{"compound": "orthorhombic LiH2PO4", "space_group": "Pna21", "method": "DFT-r2SCAN", "volume [Å³/atom]": 10.2, "observed": "volume = 10.29 Å³/atom (diffraction)"}
{"compound": "β-CaCr2O4", "system": "absolute temperature 300 K", "method": "r2SCAN+U", "lattice thermal conductivity within one 100 nm grain (a) [W/(m K)]": 8.4, "lattice thermal conductivity within one 100 nm grain (b) [W/(m K)]": 20, "lattice thermal conductivity within one 100 nm grain (c) [W/(m K)]": 8.9}